Calculated properties

Formula & Space group & Case & experimental value & Theory & Remark & Result \\
\hline
Co3La2SrO9 & P1 & - & - & r2SCAN+U & - & convex hull distance ΔE_hull 20 meV per atom; ρ_calc 6.69 g/cm3 \\
C15H12N2O6 & P-1 & - & - & r2SCAN+rVV10 & - & electron band mass 16.00 m0 \\
Mo2Se3S & P-6m2 & - & - & DFT-HSE06 & - & optical dielectric constant 12.3; optical refractive index 3.51; optical birefringence 1.427; below-gap reflectance 0.310; α_el 22.6 Å³ per formula unit \\
SnGa4Sb2Se & I-42m & - & - & DFT-HSE06 & - & calculated bandgap 0.7 eV \\
CdO & Pm-3n & (111) face, 7.2 Å thick film & CdO (Fm-3m): mean surface energy 0.5 J/m² (rough surface enthalpy from heat of dissolution of powder, heat of solution calorimetry) & MACE-MPA-0+D3(BJ) (machine-learned potential) & - & surface energy 0.7 J/m^2 \\
TiPdBa2O6 & Fm-3m & - & - & DFT-r2SCAN & - & distance between the nearest titanium and oxygen atoms 1.97 Å; distance between the nearest palladium and oxygen atoms 2.03 Å; distance between the nearest barium and oxygen atoms 2.83 Å \\
NiEuF5 & C2/c & - & - & r2SCAN+U & - & VB1–VB2 splitting in the spin channel of the VBM 0.00 eV \\
Ag2ZnGeSe4 & I-4 & electrons & - & r2SCAN + spin-orbit coupling & The undoped crystal's own electrons and holes change the coefficient by 10 μV/K or more up to 10¹⁸ per cm³ at 900 K, and the second set's often at heavier doping and lower temperature too. Those values hang on the gap, and on giving electrons and holes the same relaxation time. r2SCAN usually makes a gap too narrow. HSE06 gives these bands a gap of 1.23 eV & thermopower at room temperature for a doping level of 1e+18 cm⁻³ -203 uV/K; thermopower at room temperature for a doping level of 1e+19 cm⁻³ -69 uV/K; thermopower at room temperature for a doping level of 1e+20 cm⁻³ -22 uV/K \\
UAs2 & P4/nmm & - & volume 21.15 Å³/atom (diffraction) & r2SCAN+rVV10 & - & mean atomic volume 22 A^3/atom \\
PaMnSbO6 & P-31c & - & - & r2SCAN+U & - & mean atomic volume 13 A^3/atom \\
RuOBrCl & Imm2 & - & - & DFT-HSE06 & - & calculated lowest direct bandgap 1.98 eV \\
crystalline TiC/a-ZrO2, with 7 interfacial O atoms per nm² & - & - & - & r2SCAN with HSE06 band edges & a learned potential made the glass; doubtful & Schottky barrier height for holes 4.199 eV \\